{"formula": "monoclinic RuPS", "sg": "P2_1/c, no. 14", "expt.": "density 6.04 g/cm³ (arsenopyrite type, 298 K, X-ray density)", "xc": "r2SCAN meta-GGA", "density [g/cm³]": 5.97, "energy above competing phases [meV/atom]": -80, "cohesive energy [eV/atom]": 4.99}
{"formula": "CuAu-ordered GaAlN2", "sg": "P-4m2, no. 115", "case": "(110) plane strained biaxially by +1.5%", "expt.": "Al0.5Ga0.5N (alloy, P63mc): electronic permittivity 4.4 (film, in the basal plane, infrared ellipsometry)", "xc": "DFT (PBEsol)", "lowest optical phonon at the zone centre (negative if imaginary) [cm⁻¹]": 247.9, "mean electronic relative permittivity": 5.236, "long-wavelength refractive index (mean over directions)": 2.288}
{"formula": "cubic TaNb3", "sg": "Fm-3m, no. 225", "xc": "DFT (PBEsol)", "bulk modulus [GPa]": 189}
{"formula": "orthorhombic Cs2Te3", "sg": "Immm, no. 71", "xc": "r2SCAN+rVV10", "density [g/cm³]": 5.03, "energy above competing phases [meV/atom]": -15, "cohesive energy [eV/atom]": 2.74}
{"formula": "antiperovskite Ca3SnO", "xc": "r2SCAN meta-GGA", "magnetic moment [μB/atom]": 0.0}
{"formula": "matlockite-type BaFCl", "sg": "P4/nmm", "case": "at 0.5 GPa", "xc": "DFT (PBE)", "hole mass (harmonic mean over directions) [m_e]": 1.521}
{"formula": "tetragonal NbCo2Al", "sg": "P4/mmm, no. 123", "case": "using the NbRu2Al cell parameters", "xc": "DFT-LDA", "lowest optical phonon at the zone centre (negative if imaginary) [cm⁻¹]": 123.1}
{"formula": "K2MgGeSe4", "sg": "I-42m", "xc": "r2SCAN+rVV10", "volume [Å³/atom]": 26}
{"formula": "orthorhombic Cs2Te", "sg": "Pnma, no. 62", "xc": "r2SCAN+rVV10", "Fröhlich coupling α of the electrons": 2.45, "binding of the electrons' large polaron [meV]": 29.5, "mean energy of the longitudinal polar phonons [meV]": 12, "static permittivity behind the polarons": 8.8}
{"formula": "HfSSe", "sg": "P3m1", "case": "sheet, 2 layers", "xc": "PBE+D3(BJ)", "cleavage energy [J/m2]": 0.4}
{"formula": "zinc-blende ZnSe", "sg": "F-43m, no. 216", "case": "(001) plane strained biaxially by +0.75%", "expt.": "unstrained ZnSe (zincblende, F-43m): hole mass 0.6 m_e (300 K)", "xc": "mBJ", "hole mass (harmonic mean over directions) [m_e]": 0.397}
{"formula": "cubic KH", "sg": "Fm-3m, no. 225", "xc": "PET-OMAD-S (machine-learned potential)", "shear modulus (Hill average) [GPa]": 10.78, "Young's modulus (Hill average) [GPa]": 25.77, "elastic constant C11 [GPa]": 30.99, "elastic constant C12 [GPa]": 5.65, "elastic constant C44 [GPa]": 9.67, "highest zone-centre vibration of the computed cell [cm⁻¹]": 756.5}
{"formula": "orthorhombic Y2ScC4S", "sg": "Imm2, no. 44", "xc": "r2SCAN meta-GGA", "bulk modulus [GPa]": 118}
{"formula": "hexagonal TaTiCo6", "sg": "P-6m2, no. 187", "xc": "PET-OMat-S (machine-learned potential)", "remark": "without LO-TO splitting", "highest zone-center phonon [cm-1]": 270}
{"formula": "triclinic HgPO2F2", "sg": "P-1, no. 2", "xc": "HSE06 hybrid DFT", "calculated least direct gap [eV]": 4.39}
{"formula": "SrTl5", "sg": "Cmmm", "case": "wavelength: 532, thickness: 10", "xc": "DFT (PBEsol)", "least plasma energy over polarisations [eV]": 3.95, "ratio of the second-greatest to the greatest of the three principal plasma energies": 0.93, "reflectance at 532 nm [%]": 80, "plasmonic quality −ε1/ε2 at 532 nm": 1.48, "lightness L*": 91, "redness a*": -2}
{"formula": "rhombohedral MoS2", "case": "freestanding sheet, 3L", "xc": "PBE+D3(BJ)", "cleavage energy [J/m2]": 0.6}
{"formula": "hexagonal Ca2Ru3Rh3B4", "sg": "P6/mmm, no. 191", "xc": "DFT (PBEsol)", "formation energy [eV/atom]": -0.5}
{"formula": "La2PBr2", "sg": "R-3m", "xc": "r2SCAN+rVV10", "formation energy [eV/atom]": -2.1}
{"formula": "cubic Laves phase LaPt2", "xc": "r2SCAN meta-GGA", "resistivity at 300 K of a square wire 8 nm wide in r2SCAN [μΩ cm]": 50.5}
{"formula": "cubic LiPdTl2", "sg": "Fm-3m, no. 225", "xc": "r2SCAN meta-GGA", "magnetic moment [μB/atom]": 0.0}
{"formula": "monoclinic NiCrF5", "sg": "C2/c, no. 15", "xc": "r2SCAN+U", "calculated band gap [eV]": 3.1}
{"formula": "cubic Cr3B", "sg": "Pm-3n, no. 223", "xc": "r2SCAN meta-GGA", "shear modulus [GPa]": 175, "Young's modulus [GPa]": 440}
{"formula": "orthorhombic Nb5Ga13", "sg": "Cmmm, no. 65", "xc": "r2SCAN meta-GGA", "density [g/cm³]": 7.96, "energy above competing phases [meV/atom]": -5, "cohesive energy [eV/atom]": 4.20, "states at Fermi level [per eV per atom]": 0.29}